Q: What does DFT-r2SCAN give for MgAg₂Ga₃ [Pmc2₁]?
A: The plasma energy is 5.93 eV, the RMS Fermi velocity is 8.82 ×10⁵ m/s, the λ × ρ0 is 13.1 ×10⁻¹⁶ Ω m², the minimum plasma frequency is 5.67 eV, the largest principal plasma frequency is 6.36 eV and the product of resistivity and electron mean free path along the most favourable axis is 11.2 ×10⁻¹⁶ Ω m².

Task: estimate the r2SCAN+SOC result for Y6C2NO3 [C2/m] (at 6 GPa).
Answer: density of states N(E) averaged over approximately EF ± 0.4 eV 0.129 states/eV per atom

Q: What does r2SCAN+rVV10 give for Zn(0001) on B-ended rhenium diboride-structured ReB₂(0001)?
A: The ideal work of separation (W_sep) is 1.05 J m-2, the work of adhesion (capped at twice the metal surface energy) is 1.05 J m-2, the contact angle θ is 36 ° and the interfacial distance is 2.42 angstrom.

Q: What does Boltzmann equation in r2SCAN give for wurtzite AlSb [P63mc] (temperature: 300)?
A: The average lattice thermal conductivity at 300 K from the Boltzmann transport equation with r2SCAN is 50.59 W m⁻¹ K⁻¹, the lowest directional κL at 300 K (r2SCAN, phonon BTE) is 48.90 W m⁻¹ K⁻¹, the r2SCAN Boltzmann-transport lattice thermal conductivity anisotropy (highest/lowest direction) at 300 K is 1.05, the r2SCAN Boltzmann-equation mean phonon linewidth relative to frequency at 300 K is 0.18 % and the off-diagonal share of the lattice thermal conductivity at 300 K from r2SCAN Boltzmann transport is 0.03 %.
In experiments on AlSb (F-43m), the thermal conductivity is 56 W/(m K) (300 K).

Task: estimate the SCAN result for Zr₂CuSb₃ [P4̄m2].
Answer: density of states N(E) averaged over approximately EF ± 0.2 eV 0.536 states/eV per atom

Q: What does DFT-r2SCAN give for V₄GeSiN₂ [P6̄m2]?
A: The optical dielectric constant (real part, 633 nm) is -5.7 and the dielectric loss factor ε″ at 633 nm wavelength is 16.

Q: What does r2SCAN shifted to the HSE06 gap give for Ba₃CaRe₂N₆ [P3̄m1]?
A: The long-wavelength refractive index is 2.30, the high-frequency dielectric constant is 5.31, the 589 nm refractive index is 2.43, the double refraction at long wavelengths is 0.101, the Δn at 589 nm is 0.080 and the direct-transition absorption onset at α = 1 × 10⁴ cm⁻¹ is 3.04 eV.

Task: estimate the DFT-r2SCAN result for ScPtZn4 [Pmma].
Answer: plasma energy 4.72 eV, RMS Fermi velocity 6.01 ×10⁵ m/s, λ × ρ0 14.1 ×10⁻¹⁶ Ω m², minimum plasma frequency 4.20 eV, largest principal plasma frequency 5.13 eV and product of resistivity and electron mean free path along the most favourable axis 11.7 ×10⁻¹⁶ Ω m²

Task: estimate the MS2 result for Hg₃AsS₄Cl [P6₃mc].
Answer: lattice parameter along the a axis 7.452 angstrom and cell length c 9.424 angstrom
Experimentally, it has a = 7.45, c = 9.022 Å (single crystal, 293 K, single-crystal X-ray diffraction).

Q: What does DFT-r2SCAN give for Bi and Rh on each other's sites in Rh3Bi2S2 [C2/m] (charge: 0) (remark: ends as another defect, in which an exchanged atom lies far from the site that it was given)?
A: The formation energy of a pair of neighbouring anti-site defects is 2.91 eV.

Task: estimate the DFT-r2SCAN result for Ni₂₅Ge₉ [P3̄].
Answer: 3d-projected local density of states at the Fermi level per eV per nickel atom 0.68, 4s-projected local density of states at the Fermi level per eV per germanium atom 0.041 and 4p-projected local density of states at the Fermi level per eV per germanium atom 0.29

Q: What does DFT-HSE06 give for RbNaSb2O4 [C2]?
A: The calculated Eg (direct) is 3.43 eV, the calculated fundamental gap including spin–orbit effects is 3.27 eV and the calculated lowest direct energy gap with spin–orbit effects is 3.42 eV.

Task: estimate the r2SCAN+rVV10 result for Zr₂TeS₃ [C2/m].
Answer: √⟨u²⟩ per Cartesian component for Zr at 0 K 0.041 angstrom, √⟨u²⟩ per Cartesian component for Te at 0 K 0.038 angstrom and √⟨u²⟩ per Cartesian component for S at 0 K 0.051 angstrom

Q: What does r2SCAN+rVV10 give for C₁₈H₁₆N₂S₃ [C2/c]?
A: The electron effective mass for density of states calculations is 6.8 m_0, the effective density of states in the conduction band at 300 K is 4.4e+20 cm^-3, the ΔE to next CB is 0.00 eV, the mh* is 18 m_0, the hole density-of-states effective mass is 11 m_0 and the NV (300 K) is 9.8e+20 cm^-3.

Q: What does DD-RSH-CAM give for a vacant As site (Va(As)) in K₂Mg₂AsP [P4mm]?
A: The transition level ε(3+/2+) measured from the VBM is 0.10 eV, the transition level ε(3+/2+) measured down from the CBM is 2.59 eV, the transition level ε(2+/1+) measured from the VBM is 0.75 eV, the transition level ε(2+/1+) measured down from the CBM is 1.95 eV, the transition level ε(1+/0) measured from the VBM is 2.35 eV and the transition level ε(1+/0) measured down from the CBM is 0.34 eV.

Task: estimate the r2SCAN+U shifted to the HSE06 gap result for K₂TlFeF₆ [P2₁/c].
Answer: long-wavelength refractive index 1.58, high-frequency dielectric constant 2.51, 589 nm refractive index 1.61, double refraction at long wavelengths 0.006, Δn at 589 nm 0.007 and Abbe's number 33